At the r2SCAN level, Ruddlesden–Popper Sr3V2O7 (space group I4/mmm) (remark: the magnetic order is undecided) shows a largest local moment of 0.81 μ_B, a net magnetization of 0.16 T and a min(E_non-FM) − E_FM of 0.0 meV per magnetic atom.

According to r2SCAN, intermetallic Fe2Pd (space group No. 139) has a largest local moment of 3.08 μ_B, a net magnetization of 1.87 T, a magnitude of the spin polarization at the Fermi level of 72 % and a min(E_non-FM) − E_FM of 10 meV per magnetic atom.

According to r2SCAN+rVV10, GdMgZn2N16H32Cl8 (space group P2/m) has a largest local moment of 7.22 μ_B, a net magnetization of 0.00 T and a min(E_non-FM) − E_FM of -4 meV per magnetic atom.

According to r2SCAN+U, copper titanate (CuTiO3) (space group No. 2) has a largest local moment of 0.71 μ_B, a net magnetization of 0.00 T and a min(E_non-FM) − E_FM of -5 meV per magnetic atom.

At the r2SCAN level, intermetallic FeCoAl3 (space group No. 107) (remark: the magnetic order is undecided) shows a largest local moment of 0.67 μ_B, a net magnetization of 0.00 T, a magnitude of the spin polarization at the Fermi level of 0.00 % and a min(E_non-FM) − E_FM of -3 meV per magnetic atom.

According to r2SCAN, Mn4NiSi5 (manganese nickel silicide) (space group No. 19) has a largest local moment of 2.22 μ_B, a net magnetization of 0.00 T, a magnitude of the spin polarization at the Fermi level of 0.00 % and a min(E_non-FM) − E_FM of -12 meV per magnetic atom.

At the r2SCAN level, Ga2IrO6 (gallium iridium oxide) (space group No. 58) shows a largest local moment of 0.39 μ_B, a net magnetization of 0.00 T, a magnitude of the spin polarization at the Fermi level of 0.00 % and a min(E_non-FM) − E_FM of -18 meV per magnetic atom.

At the r2SCAN+rVV10 level, Cs2CrH5 (space group P4/mmm) shows a largest local moment of 2.22 μ_B, a net magnetization of 0.00 T and a min(E_non-FM) − E_FM of -46 meV per magnetic atom.

According to r2SCAN, orthorhombic gadolinium nickelate (remark: the magnetic order is undecided) has a largest local moment of 6.86 μ_B, a net magnetization of 1.74 T, a magnitude of the spin polarization at the Fermi level of 100 % and a min(E_non-FM) − E_FM of 1 meV per magnetic atom. When it is measured, the saturation moment per atom is 1.5 μB (powder, in a saturating field, 2 K, magnetization to 14 T).

According to r2SCAN, CaIr2O5 (calcium iridium oxide) (space group No. 62) (remark: the magnetic order is undecided) has a largest local moment of 0.32 μ_B, a net magnetization of 0.00 T, a magnitude of the spin polarization at the Fermi level of 0.00 % and a min(E_non-FM) − E_FM of -1 meV per magnetic atom.

At the r2SCAN level, Mn3CoSi4 (manganese cobalt silicide) (space group No. 146) shows a largest local moment of 2.10 μ_B, a net magnetization of 0.79 T, a magnitude of the spin polarization at the Fermi level of 58 % and a min(E_non-FM) − E_FM of 34 meV per magnetic atom.

According to r2SCAN+U, Ni5GeO4(BO3)2 (space group No. 15) has a largest local moment of 1.69 μ_B, a net magnetization of 0.00 T and a min(E_non-FM) − E_FM of -27 meV per magnetic atom.

According to r2SCAN, Gd3ScO6 (gadolinium scandium oxide) (space group No. 36) (remark: the magnetic order is undecided) has a largest local moment of 6.87 μ_B, a net magnetization of 0.00 T and a min(E_non-FM) − E_FM of -4 meV per magnetic atom.

At the PBE0 level, CuTa12Mo11O48 (copper tantalum molybdenum oxide) (space group No. 5) (remark: the magnetic order is undecided) shows a largest local moment of 1.64 μ_B, a net magnetization of 0.04 T and a min(E_non-FM) − E_FM of -104 meV per magnetic atom.

At the r2SCAN level, LiScMg6Ti2C (space group No. 156) (remark: the magnetic order is undecided) shows a largest local moment of 0.09 μ_B, a net magnetization of 0.01 T and a magnitude of the spin polarization at the Fermi level of 3 %.

At the r2SCAN level, Zr6Co16Ge7 (space group Fm-3m) shows a largest local moment of 1.37 μ_B, a net magnetization of 0.00 T, a magnitude of the spin polarization at the Fermi level of 0.00 % and a min(E_non-FM) − E_FM of -43 meV per magnetic atom.

According to r2SCAN, intermetallic Co4Ni3Pt (space group No. 123) has a largest local moment of 2.05 μ_B, a net magnetization of 1.32 T, a magnitude of the spin polarization at the Fermi level of 56 % and a min(E_non-FM) − E_FM of 49 meV per magnetic atom.

According to r2SCAN, Mn2Ti3N5 (space group I4/mmm) has a largest local moment of 3.33 μ_B, a net magnetization of 0.00 T, a magnitude of the spin polarization at the Fermi level of 0.00 % and a min(E_non-FM) − E_FM of -58.7 meV per magnetic atom.

According to r2SCAN+rVV10, MnGaAlTe3Se (space group Pmn21) has a largest local moment of 4.26 μ_B, a net magnetization of 0.00 T and a min(E_non-FM) − E_FM of -67 meV per magnetic atom.

At the r2SCAN level, Ta15CrC16 (space group Im-3m) shows a largest local moment of 2.26 μ_B, a net magnetization of 0.00 T, a magnitude of the spin polarization at the Fermi level of 0.00 % and a min(E_non-FM) − E_FM of -12 meV per magnetic atom.

According to r2SCAN, BaMnSbSe4 (space group No. 125) has a largest local moment of 4.19 μ_B and a min(E_non-FM) − E_FM of -40.4 meV per magnetic atom.

At the r2SCAN+rVV10 level, TlV5Se8 (space group Cm) (remark: the magnetic order is undecided) shows a largest local moment of 1.81 μ_B, a net magnetization of 0.08 T and a min(E_non-FM) − E_FM of 0.0 meV per magnetic atom.

At the r2SCAN level, SmRuC2 (space group Cmcm) (remark: 4f moments left out; the magnetic order is undecided) shows a largest local moment of 0.24 μ_B, a net magnetization of 0.00 T, a magnitude of the spin polarization at the Fermi level of 0.00 % and a min(E_non-FM) − E_FM of 0.0 meV per magnetic atom.

According to r2SCAN+U, CoMnF6 (cobalt manganese fluoride) (space group No. 2) has a largest local moment of 3.26 μ_B, a net magnetization of 0.00 T and a min(E_non-FM) − E_FM of -15 meV per magnetic atom.

At the r2SCAN level, BiCu3O6 (space group Cmmm) shows a largest local moment of 0.87 μ_B, a net magnetization of 0.42 T, a magnitude of the spin polarization at the Fermi level of 96 % and a min(E_non-FM) − E_FM of 14 meV per magnetic atom.

According to r2SCAN, Rh2FeGe (space group I4/mmm) has a largest local moment of 3.32 μ_B, a net magnetization of 0.89 T and a magnitude of the spin polarization at the Fermi level of 5 %. Measurements on Rh2FeGe (L21 type, tetragonally distorted, I4/mmm) find a saturation moment per atom of 0.547 μB (77 K, in 3 kOe field, may be unsaturated).

According to r2SCAN, Ti3Mn3GeSi2 (space group No. 174) has a largest local moment of 3.15 μ_B, a net magnetization of 0.67 T, a magnitude of the spin polarization at the Fermi level of 35 % and a min(E_non-FM) − E_FM of 92 meV per magnetic atom.

At the r2SCAN level, yttrium ruthenate (Y2Ru2O7) (space group No. 227) (remark: the magnetic order is undecided) shows a largest local moment of 1.18 μ_B and a net magnetization of 0.00 T. Measurements on it find an ordered moment of 1.36 μB (for Ru, roughly, by neutron scattering).

At the r2SCAN level, CaMnN2 (calcium manganese nitride) (space group No. 14) shows a largest local moment of 1.87 μ_B, a net magnetization of 0.00 T and a min(E_non-FM) − E_FM of -92 meV per magnetic atom.

According to r2SCAN, spinel Cu2GeO4 (space group I41/amd) has a largest local moment of 0.67 μ_B, a net magnetization of 0.00 T and a min(E_non-FM) − E_FM of -22 meV per magnetic atom. In the lab, it shows an ordered moment of 0.89 μB (for Cu, 2 K, neutron powder diffraction).

According to r2SCAN, Sc17IrMo3O36 (space group P1) has a largest local moment of 0.54 μ_B and a net magnetization of 0.04 T.

According to r2SCAN, epsilon-diiron nitride (remark: the magnetic order is undecided) has a largest local moment of 2.66 μ_B, a net magnetization of 0.73 T, a magnitude of the spin polarization at the Fermi level of 7 % and a min(E_non-FM) − E_FM of -15.2 meV per magnetic atom. When Fe2N (Pbcn) is measured, the ordered moment is 0.06 μB (for Fe, average moment per Fe). When Fe2N (ζ, Pbcn) is measured, the saturation moment per atom is 0.033 μB.